Crystal; Symmetry; Case; Functional; Remark; Result; expt.
TlLu2AsSe2; R-3m; -; r²SCAN+rVV10; -; "mass density 8.32 g/cm^3; energy above the lowest-energy combination of other phases 26 meV atom⁻¹"; -
Sm-type Li; -; -; PET-OMat-S (machine-learned potential); -; mean atomic volume 20 Å^3/atom; volume = 21.06 Å³/atom (20 K, diffraction)
Y5ScO9; Cm; -; DFT (r2SCAN); -; "mass density 5.27 g/cm^3; energy above the lowest-energy combination of other phases 37 meV atom⁻¹; cohesive energy (E_coh) 7.18 eV atom⁻¹"; -
Ba3Fe2O6; I4/mmm; double counting: following, kelvin: 600; PBEsol+DMFT at 600 K; -; smaller of the magnetic-ion shares of the valence and conduction band edge states in DMFT, taken as 0 when no gap exists or a wide band sets it 49 %; -
AlBP2; R3m; +2% uniaxial deformation along [11-20], cell otherwise fixed; DFT (LDA); -; "strain-induced change in total energy 3.921 meV atom⁻¹; uniaxial stress σ (positive in tension) 3.919 GPa"; -
LiFe3O5; P21; -; DFT (r2SCAN); -; "mass density 3.64 g/cm^3; cohesive energy (E_coh) 5.03 eV atom⁻¹"; -
1T-SnS2; -; -1.6% (0001) biaxial strain; PBE+D3(BJ); -; calculated lowest direct band-gap energy E_dir 1.872 eV; unstrained SnS2 (P-3m1): smallest direct gap = 2.88 eV (optical measurement)
Cs2Pt(CN)6; Fm-3m; -; r²SCAN+rVV10; -; ΔE_f 0.1 eV atom⁻¹; -
Ti2InC MAX phase; -; -; PET-OMat-S (machine-learned potential); -; mean atomic volume 15 Å^3/atom; -
MnNiAs; P4/nmm; -; DFT (r2SCAN); -; "mass density 7.48 g/cm^3; energy above the lowest-energy combination of other phases 10 meV atom⁻¹; cohesive energy (E_coh) 3.99 eV atom⁻¹; DOS at E_F 0.51 per eV per atom"; -
AgBiS2; P3_121; -; DFT (PBE); -; ΔE_f -0.3 eV atom⁻¹; AgBiS2 (phase not stated): formation enthalpy = -118.6 kJ/mol (298 K, EMF)
ferroelectric LiNbO3; R3c; -; DFT (PBE); doubtful; effective mass of electrons 1.33 m0; -
D022 VPd3; -; -; DFT (r2SCAN); -; "mass density 10.60 g/cm^3; energy above the lowest-energy combination of other phases -17 meV atom⁻¹; cohesive energy (E_coh) 4.52 eV atom⁻¹; DOS at E_F 0.72 per eV per atom"; -
BaTaNbO6; P3c1; -; DFT (r2SCAN); -; magnetic moment per atom 0.0 μB per atom; -
fluorite-type ScH2; Fm-3m; -; DFT (r2SCAN); -; electron-phonon resistivity at 300 K 15 μΩ cm; -
BaZnF4; Cmc2_1; -; r²SCAN0; -; "calculated minimum direct band gap 8.42 eV; mass density 5.26 g/cm^3; energy above the lowest-energy combination of other phases 2 meV atom⁻¹"; -
RbAgS; Cmcm; -; DFT (PBE); -; calculated minimum direct band gap 2.08 eV; -
Zr2CuSb3; P-4m2; -; DFT (r2SCAN); -; magnetic moment per atom 0.0 μB per atom; -
KSr3SiCl3; Pm-3m; -; r²SCAN+rVV10; -; "mass density 3.02 g/cm^3; energy above the lowest-energy combination of other phases 5 meV atom⁻¹; cohesive energy (E_coh) 3.79 eV atom⁻¹"; -
LiBO2; P41212; -; hybrid DFT (HSE06); -; magnetic moment per atom 0.0 μB per atom; -
Li2SrMg2Pt; P-3m1; -; DFT (r2SCAN); -; mean atomic volume 24 Å^3/atom; -
BaSnS2; R-3m; -; r²SCAN+rVV10; -; calculated minimum direct band gap 1.61 eV; BaSnS2 (monoclinic, P21/c): band gap = 2.4 eV
Ti2AlC MAX phase; P6_3/mmc; -; DFT (r2SCAN); -; N(E) within ~0.2 eV of E_F 0.324 states/eV per atom; -
Ta-doped WSe2 (10^20 cm⁻³) grown at 900 °C with an anion share of 0.75; -; -; VASP (PBEsol); -; "log₁₀ of the hole density in cm⁻³ 20.00; base-10 logarithm of the equilibrium solubility in cm⁻³ 21.00; supersaturation in energy terms -0.549 eV"; -
CaB2C6; Fmm2; -; DFT (LDA); -; "mass density 2.24 g/cm^3; DOS at E_F 0.009 per eV per atom"; -
Ga2ZrSe4; P-3m1; temperature: 300; Boltzmann equation in PET-MAD, on a structure that the potential relaxed and DFT didn't; -; "MLIP-BTE ⟨κ_lat⟩ at room temperature 9.42 W/(m K); lattice thermal conductivity (LTC) along the highest-LTC direction, MLFF-based BTE, 300 K 13.92 W/(m K); Boltzmann-transport lattice thermal conductivity κ_l along the poorest-conducting direction at room temperature from a machine-learned force field 0.43 W/(m K); max/min LTC anisotropy at room temperature (MLIP-BTE) 32.58; mean lattice contribution to the thermal conductivity at room temperature with all elements monoisotopic (Boltzmann equation, machine-learnt potential) 9.81 W/(m K); mean frequency-normalised phonon linewidth at room temperature from MLIP-based Boltzmann transport 1.2 %"; -
NaNGeO; R3m; -; DFT (PBEsol); -; effective mass of electrons 0.29 m0; -
Zr5Ti4Be12Te3; P-62m; -; DFT (r2SCAN); -; "largest local moment 0.54 Bohr magnetons; volume magnetization μ_0M 0.00 T; magnitude of the spin polarization at the Fermi level 0.0 %; energy by which FM order is favored over the best competing order -13 meV per magnetic atom"; -
NaMgAlF6; Imma; -; DFT (r2SCAN); -; magnetic moment per atom 0.0 μB per atom; -
CdGaAlTe4; Pc; -; hybrid DFT (HSE06); -; calculated E_gap 2.1 eV; -
TlReO4; I4_1/a; -; a calculation of effective masses (r²SCAN on HSE06+D3's structure, without spin-orbit coupling); -; energy separation between the VBM and the opposite-spin valence band edge 0.00 eV; -
zinc-blende BP; -; uniaxial [111] strain of -2.4%; DFT (PBEsol); -; calculated lowest direct band-gap energy E_dir 3.097 eV; BP (F-43m): smallest direct gap = 4.25 eV (film, photo- and electroreflectance)